DFT results

When SrNi4C [P6/mmm] is calculated with r2SCAN, the energy above the convex hull is 75 meV atom⁻¹, the cohesion energy is 4.67 eV/atom, the DOS(EF) is 0.59 per eV per atom, the bare linear specific-heat coefficient γb is 8.28 mJ/(mol K²) and the theoretical density is 7.30 g/cm³. We ran r2SCAN on Pd5 Se8 [F-43m] and found that its heat capacity at 50 K and constant volume is 99 J/(mol K), its heat capacity at 100 K and constant volume is 213 J/(mol K), its heat capacity at 200 K and constant volume is 289 J/(mol K), its heat capacity at 298 K and constant volume is 307 J/(mol K), its heat capacity at 600 K and constant volume is 320 J/(mol K) and its heat capacity at 1000 K and constant volume is 322 J/(mol K). We ran PBEsol+DMFT on Pd12Ag3Sn [P4/mmm] and found that its electronic specific heat coefficient is 28.70 mJ/(mol K²). We ran r2SCAN, harmonic on Ga4 Ni1 Ru3 [Pmmm] and found that its first phonon band gap edge ratio from r2SCAN (upper/lower, 1 when there is no gap) is 1, its zero-point vibrational energy (ZPVE) from the r2SCAN meta-GGA is 32.3 meV atom⁻¹ and its vibrational entropy S_vib at 298 K (r2SCAN) is 253.6 J/(mol K). When Cu1 Ge1 Rh2 [Fm-3m] is calculated with PBEsol+DMFT, the electronic specific heat coefficient is 4.136 mJ/(mol K²). We ran r2SCAN on Fe4 Ir1 Nb1 [F-43m] and found that its energy above the convex hull is 67 meV atom⁻¹, its cohesion energy is 5.50 eV/atom, its DOS(EF) is 0.98 per eV per atom, its bare linear specific-heat coefficient γb is 13.92 mJ/(mol K²), its theoretical density is 10.82 g/cm³ and its formation energy per atom including spin-orbit coupling is -0.134 eV/atom. When Ag2 Mn2 S6 Ta1 [C2/m] is calculated with r2SCAN, the energy above the convex hull is 61 meV atom⁻¹, the cohesion energy is 4.19 eV/atom, the DOS(EF) is 0.24 per eV per atom, the bare linear specific-heat coefficient γb is 6.2 mJ/(mol K²), the theoretical density is 5.51 g/cm³ and the formation energy per atom including spin-orbit coupling is -0.742 eV/atom. When Al1 O12 Rb2 Te3 [R-3m] is calculated with r2SCAN, the energy above the convex hull is 5 meV atom⁻¹, the cohesion energy is 4.08 eV/atom, the DOS(EF) is 0.28 per eV per atom, the bare linear specific-heat coefficient γb is 12.1 mJ/(mol K²), the theoretical density is 5.10 g/cm³ and the formation energy per atom including spin-orbit coupling is -1.516 eV/atom. We ran r2SCAN+rVV10 on a-(In2O3)0.387(Ga2O3)0.226(ZnO)0.387 (remark: a learned potential made the glass) and found that its phonon entropy at room temperature is 2.65 k_B per atom and its zero-point energy (ZPE) is 62.4 meV atom⁻¹. When B2 C3 Th2 [Pnnm] is calculated with r2SCAN, the heat capacity at 50 K and constant volume is 25.2 J/(mol K), the heat capacity at 100 K and constant volume is 53.2 J/(mol K), the heat capacity at 200 K and constant volume is 96.6 J/(mol K), the heat capacity at 298 K and constant volume is 121.8 J/(mol K), the heat capacity at 600 K and constant volume is 154.0 J/(mol K) and the heat capacity at 1000 K and constant volume is 165.9 J/(mol K). When G-phase Ta6Co16Ge7 is calculated with r2SCAN, the energy above the convex hull is 94 meV atom⁻¹, the cohesion energy is 5.40 eV/atom, the DOS(EF) is 0.54 per eV per atom, the bare linear specific-heat coefficient γb is 37.1 mJ/(mol K²), the theoretical density is 11.61 g/cm³ and the formation energy per atom including spin-orbit coupling is -0.209 eV/atom. When Ga4 Mn1 (Im-3m) is measured, the Sommerfeld coefficient is 9.15 mJ/(mol K²) (at low temperatures, by relaxation calorimetry, on several crystals glued together). We ran PBEsol+DMFT on Ga4 Mn1 [Im-3m] (at 2 GPa) and found that its electronic specific heat coefficient is 18.320 mJ/(mol K²). When Ga2 Pt9 W1 [P4/mmm] is calculated with r2SCAN, the energy above the convex hull is 22 meV atom⁻¹, the cohesion energy is 5.80 eV/atom, the DOS(EF) is 0.48 per eV per atom, the bare linear specific-heat coefficient γb is 13.6 mJ/(mol K²), the theoretical density is 19.04 g/cm³ and the formation energy per atom including spin-orbit coupling is -0.372 eV/atom. We ran PBEsol+DMFT on Ag2 Ti3 [I4/mmm] and found that its electronic specific heat coefficient is 16.105 mJ/(mol K²). We ran r2SCAN+rVV10 on Se3 Ta2 Te1 [P-6m2] and found that its energy above the convex hull is 25 meV atom⁻¹, its cohesion energy is 5.33 eV/atom, its DOS(EF) is 0.46 per eV per atom, its bare linear specific-heat coefficient γb is 6.60 mJ/(mol K²), its theoretical density is 8.52 g/cm³ and its formation energy per atom including spin-orbit coupling is -0.785 eV/atom. When O12 Pt1 Sc6 [R-3] is calculated with r2SCAN, the heat capacity at 50 K and constant volume is 40 J/(mol K), the heat capacity at 100 K and constant volume is 127 J/(mol K), the heat capacity at 200 K and constant volume is 281 J/(mol K), the heat capacity at 298 K and constant volume is 361 J/(mol K), the heat capacity at 600 K and constant volume is 441 J/(mol K) and the heat capacity at 1000 K and constant volume is 462 J/(mol K). When Au4 Pd2 Y1 [I4/mmm] is calculated with r2SCAN, the energy above the convex hull is 38 meV atom⁻¹, the cohesion energy is 4.22 eV/atom, the DOS(EF) is 0.44 per eV per atom, the bare linear specific-heat coefficient γb is 7.35 mJ/(mol K²), the theoretical density is 14.04 g/cm³ and the formation energy per atom including spin-orbit coupling is -0.513 eV/atom. When Ca1 Mo2 O5 [P21/m] (-1.5% biaxial strain in the (100) plane) is calculated with PBEsol+DMFT, the electronic specific heat coefficient is 9.408 mJ/(mol K²). When defect wurtzite C2HN3 is calculated with r2SCAN, the 50 K vibrational entropy is 0.0 J/(mol K), the 100 K vibrational entropy is 1.2 J/(mol K), the 200 K vibrational entropy is 9.6 J/(mol K), the 298 K vibrational entropy is 24.0 J/(mol K), the 600 K vibrational entropy is 75.0 J/(mol K) and the 1000 K vibrational entropy is 132.6 J/(mol K). We ran r2SCAN on As1 Ru1 Sc1 [P-62m] and found that its energy above the convex hull is 0.0 meV atom⁻¹, its cohesion energy is 5.46 eV/atom, its DOS(EF) is 0.31 per eV per atom, its bare linear specific-heat coefficient γb is 2.22 mJ/(mol K²) and its theoretical density is 7.57 g/cm³. We ran r2SCAN on Hf8Ti2FeSb5 [I422] and found that its energy above the convex hull is 0.0 meV atom⁻¹, its cohesion energy is 5.40 eV/atom, its DOS(EF) is 0.66 per eV per atom, its bare linear specific-heat coefficient γb is 25.1 mJ/(mol K²), its theoretical density is 11.24 g/cm³ and its formation energy per atom including spin-orbit coupling is -0.544 eV/atom. We ran PBEsol+DMFT on the (100) surface of YCoRuGe2 [I-4m2] (4.0 Å film) and found that its electronic specific heat coefficient is 23.850 mJ/(mol K²). We ran r2SCAN on Cu2 Mg1 Se3 Si1 Te1 [Cm] and found that its 50 K vibrational entropy is 40.0 J/(mol K), its 100 K vibrational entropy is 107.2 J/(mol K), its 200 K vibrational entropy is 211.2 J/(mol K), its 298 K vibrational entropy is 283.2 J/(mol K), its 600 K vibrational entropy is 416.8 J/(mol K) and its 1000 K vibrational entropy is 517.6 J/(mol K). We ran PBEsol+DMFT on Al3 Ir1 Ni1 Pt1 [P4mm] and found that its electronic specific heat coefficient is 4.278 mJ/(mol K²). We ran PBEsol+DMFT on Cu1 O6 Sr1 Te1 [P-31c] (+0.8% biaxial strain in the (0001) plane) and found that its electronic specific heat coefficient is 13.113 mJ/(mol K²). We ran PET-OMAD-S (machine-learned potential) on Au1 In8 Ni3 [Pm-3m] and found that its directionally averaged linear coefficient of thermal expansion (CTE) at room temperature is 16.37 ×10⁻⁶ K⁻¹, its mean Gruneisen parameter ⟨γ⟩ (300 K) is 2.148, its heat capacity at room temperature under constant pressure is 299.0 J/(mol K) and its absolute entropy at 298.15 K is 490.2 J/(mol K). When Ni (Fm-3m) is measured, the cohesive energy is 430.1 kJ/mol (enthalpy of atomisation), the Sommerfeld coefficient is 7 mJ/(mol K²) (low-temperature calorimetry) and the density is 8.91 g/cm³ (300 K, bulk). We ran r2SCAN on Ni [Fm-3m] and found that its energy above the convex hull is 0.0 meV atom⁻¹, its cohesion energy is 4.65 eV/atom, its DOS(EF) is 1.18 per eV per atom, its bare linear specific-heat coefficient γb is 2.78 mJ/(mol K²) and its theoretical density is 9.26 g/cm³. When Al3 Nb2 W1 [R-3m] is calculated with PBEsol+DMFT, the electronic specific heat coefficient is 10.062 mJ/(mol K²). We ran r2SCAN on Fe1 Ni3 [P-6m2] and found that its energy above the convex hull is 127 meV atom⁻¹, its cohesion energy is 4.66 eV/atom, its DOS(EF) is 0.75 per eV per atom, its bare linear specific-heat coefficient γb is 7.08 mJ/(mol K²) and its theoretical density is 8.87 g/cm³. We ran r2SCAN on Au1 Be4 Cu1 [F-43m] and found that its energy above the convex hull is 0.0 meV atom⁻¹, its cohesion energy is 3.93 eV/atom, its DOS(EF) is 0.13 per eV per atom, its bare linear specific-heat coefficient γb is 1.80 mJ/(mol K²), its theoretical density is 8.37 g/cm³ and its formation energy per atom including spin-orbit coupling is -0.195 eV/atom. When MgZrPt4Zn2 [P4/mmm] is calculated with r2SCAN, the energy above the convex hull is 38 meV atom⁻¹, the cohesion energy is 4.97 eV/atom, the DOS(EF) is 0.29 per eV per atom, the bare linear specific-heat coefficient γb is 5.44 mJ/(mol K²), the theoretical density is 13.58 g/cm³ and the formation energy per atom including spin-orbit coupling is -0.808 eV/atom. We ran r2SCAN on B2 Er1 Fe2 [I4/mmm] and found that its energy above the convex hull is 46 meV atom⁻¹, its DOS(EF) is 0.29 per eV per atom, its bare linear specific-heat coefficient γb is 3.45 mJ/(mol K²), its theoretical density is 8.80 g/cm³ and its total magnetic moment μ_tot excluding 4f electrons is 3.22 μB per formula unit.